DFT results

We ran r²SCAN+U on Li6FeBr6Cl2 (I4/mmm) and found that its electric field gradient V_zz at Fe is 20.3 ×10²¹ V/m², its electric field gradient asymmetry η at the iron nucleus is 0.04, its electric field gradient V_zz at Cl is -0.117 ×10²¹ V/m², its electric field gradient asymmetry η at the chlorine nucleus is 0.17, its Cl NQCC (absolute value) is 0.231 MHz and its highest NQR transition frequency for Cl is 0.116 MHz.
We ran HSE06+D3 on Na2SrGeS4 (R3c) and found that its mean atomic volume is 21.9 Å³ per atom. Experimentally, it has a volume of 23.15 Å³/atom (296 K, diffraction).
When Zr2FeIr2CoAl2 (P-4m2) (uniaxial ε_[001] = +1.5%, ε_⊥ = 0) is calculated with PET-OMat-S (machine-learned potential), the strain-induced change in total energy is 2.730 meV per atom and the uniaxial stress (tension positive) is 3.805 GPa.
We ran HSE06 + spin-orbit coupling on holes in Ag2InGaSe4 (I-4) and found that its thermoelectric power at 600 K and a carrier density of 1e+18 cm⁻³ is 595 μV K⁻¹, its thermoelectric power at 600 K and a carrier density of 1e+19 cm⁻³ is 399 μV K⁻¹, its thermoelectric power at 600 K and a carrier density of 1e+20 cm⁻³ is 223 μV K⁻¹ and its thermoelectric power at 600 K and a carrier density of 1e+21 cm⁻³ is 97 μV K⁻¹.
When InSnSb (R3m) is calculated with r²SCAN+rVV10, the stiffness coefficient c11 is 61.7 GPa, the stiffness coefficient c12 is 23.9 GPa, the stiffness coefficient c13 is 29.9 GPa, the stiffness coefficient c33 is 67.6 GPa, the stiffness coefficient c44 is 25.4 GPa and the stiffness coefficient c14 is -4.3 GPa.
We ran r²SCAN with HSE06 band edges on a Mn-on-Ga substitution (MnGa) in chalcopyrite Ga0.5Al0.5N (growth conditions giving the lowest defect formation energy) and found that its ΔE_f(q = -1) with the Fermi energy at the VBM is 3.67 eV.
When MnCr3Te8 (R-3m) is calculated with r²SCAN + spin-orbit coupling, the orbital magnetic moment of manganese with spins along [1 −1 0] is 0.059 Bohr magnetons.
We ran r²SCAN + spin-orbit coupling on Ag2HgSiTe2Se2 (C2) (remark: The undoped crystal's own electrons and holes change the coefficient by 10 μV/K or more up to 10¹⁸ per cm³ at 600 K and up to 10¹⁹ at 900 K, and the second set's often at heavier doping and lower temperature too. Those values, of which some even have their sign reversed, hang on the gap, and on giving electrons and holes the same relaxation time. r2SCAN usually makes a gap too narrow. HSE06 gives these bands a gap of 0.88 eV) and found that its intrinsic thermopower at 300 K with a scattering rate proportional to the density of states is -804 μV K⁻¹, its intrinsic thermopower at 600 K with a scattering rate proportional to the density of states is -411 μV K⁻¹ and its intrinsic thermopower at 900 K with a scattering rate proportional to the density of states is -270 μV K⁻¹.
When Na3U2NpS6 (C2/m) is calculated with r²SCAN, the computed E_g (with SOC) is 0.00 eV.
We ran r²SCAN on Li9NS3 (Pm-3m) and found that its electron Fröhlich coupling constant is 1.58, its E_b (electron polaron) is 84 meV, its polaronic electron mass is 0.51 mₑ, its dimensionless Fröhlich hole–phonon coupling constant is 3.45, its stabilisation energy of the hole polaron is 189 meV and its hole effective mass including the polaron correction is 4.3 mₑ.
When CaLaTe2 (P4/mmm) is calculated with r²SCAN+rVV10, the Ca–Te nearest-neighbor distance is 3.20 angstrom and the La–Te nearest-neighbor distance is 3.20 angstrom.
We ran r²SCAN on Ag3F8 (P21/c) (absolute temperature 300 K) and found that its frequency ω at which the normalized cumulative κ_L of 100 nm grains reaches 50% is 45 1/cm and its frequency ω at which the normalized cumulative κ_L of 100 nm grains reaches 90% is 177 1/cm.
When Ca2NiCd3Ga4 (P-4m2) is calculated with GGA-PBEsol, the E_f is -0.25 eV/atom.
We ran HSE on UTiBr6 (C2/m) and found that its magnitude of the largest U magnetic moment within atomic spheres is 2.09 Bohr magnetons and its magnitude of the largest Ti magnetic moment within atomic spheres is 1.46 Bohr magnetons.
When ordered CdTe0.5Se0.5 (P-4m2) is calculated with r²SCAN+rVV10, the shear elastic modulus is 13.8 GPa, the modulus of elasticity is 37.7 GPa, the Poisson ratio (ν) is 0.37, the calculated density is 5.71 g/cm3, the hydrostatic bulk modulus is 47.9 GPa and the elastic anisotropy index Aᵁ is 1.1.
We ran r²SCAN on HfZr2N (R-3m) and found that its density of states at the Fermi level with spin-orbit coupling is 0.92 per eV per atom and its spin-orbit-corrected cohesive energy E_coh is 6.46 eV/atom.
When Y8P3NTe4 (R-3m) is calculated with r²SCAN, the electronic DOS at the Fermi energy is 0.36 per eV per atom.
We ran GGA-PBEsol on Pt4AuCu (P4/mmm) and found that its lowest zone-centre optic mode frequency (negative when imaginary) is 49.31 1/cm, its ab-plane electron-phonon resistivity at 300 K is 11.13 micro-ohm cm, its phonon contribution to the c-axis resistivity at 300 K is 13.89 micro-ohm cm, its λ is 0.370 and its mean free path of electrons at 300 K is 6.927 nm.
When La4Ni2Ru (I-42d) is calculated with r²SCAN, the Ni NQCC (absolute value) is 28.2 MHz, the highest NQR transition frequency for Ni is 14.2 MHz, the electric field gradient V_zz at Ru is -13.0 ×10²¹ V/m², the electric field gradient asymmetry η at the ruthenium nucleus is 0.00, the Ru NQCC (absolute value) is 145 MHz and the highest NQR transition frequency for Ru is 43.4 MHz.
We ran r²SCAN+rVV10 on CaLaBi (I4/mmm) and found that its reflectance at a wavelength of 450 nm is 41 %, its reflectance at a wavelength of 550 nm is 37 %, its reflectance at a wavelength of 633 nm is 36 % and its reflectance at a wavelength of 650 nm is 36 %.
When ZrRuNiZn (F-43m) is calculated with BEEF-vdW, the lowest zone-centre optic mode frequency (negative when imaginary) is 167.2 1/cm.
We ran r²SCAN with HSE06 band edges on a Sn-on-Te substitution (SnTe) in TeSeO4 (Cc) (growth conditions giving the lowest defect formation energy) (remark: further charges may be stable) and found that its ΔE_f(q = -1) with the Fermi energy at the VBM is 3.97 eV and its ΔE_f(q = -2) with the Fermi energy at the VBM is 6.30 eV.
When Sr2PtTiO6 (P21/c) (absolute temperature 300 K) is calculated with r²SCAN, the median mean free path (MFP) of heat-conducting phonons is 13 nm, the median speed of heat-carrying phonons is 3.0 km s⁻¹ and the κ-weighted median phonon relaxation time is 4.7 ps.
When hexagonal GaTe (P63/mmc) is calculated with r²SCAN and r²SCAN+rVV10, the total (electronic + ionic) dielectric constant is 10.1. As measured, GaTe (monoclinic, C2/m) has a static permittivity of 9.66 (in the basal plane).
We ran r²SCAN+rVV10 on WMo2Se2Te4 (P-6m2) (biaxially strained by -4.5% in the (0001) plane, cell otherwise fixed) and found that its strain-induced change in total energy is 61.92 meV per atom and its avg. in-plane stress (+ = tension) is -9.865 GPa.
We ran HSE on Cr2AmF12 (P-1) and found that its computed bandgap is 1.85 eV.
We ran r²SCAN+U on K2FeCl5·H2O (Pnma) and found that its b-axis hole mass m_h,b is 3.6 mₑ, its hole effective mass along [100] is 12 mₑ and its hole effective mass along the c axis is 39 mₑ.
When SrIn2P2 (P63/mmc) is calculated with HSE, the net magnetization is 0.00 μ_B/atom.
When Na3TaSe3Te (Cmc21) is calculated with r²SCAN, the m_h* (harmonic average over directions) is 0.672 mₑ.
When CaAg2SnS4 (I222) is calculated with r²SCAN, the shear elastic modulus is 8.3 GPa, the modulus of elasticity is 22.9 GPa, the Poisson ratio (ν) is 0.38, the calculated density is 4.40 g/cm3, the hydrostatic bulk modulus is 27.3 GPa and the elastic anisotropy index Aᵁ is 5.0.
We ran r²SCAN on Sc4Ru (R-3m) and found that its reflectance R at λ = 589 nm is 47.92 %, its 589 nm refractive index is 3.386, its absorption index k at 589 nm is 2.602, its 193 nm refractive index is 0.951 and its absorption index k at 193 nm is 1.978.
When K2BaNpF8 (I-4m2) is calculated with r²SCAN+U, the mean atomic volume is 17.6 Å³ per atom.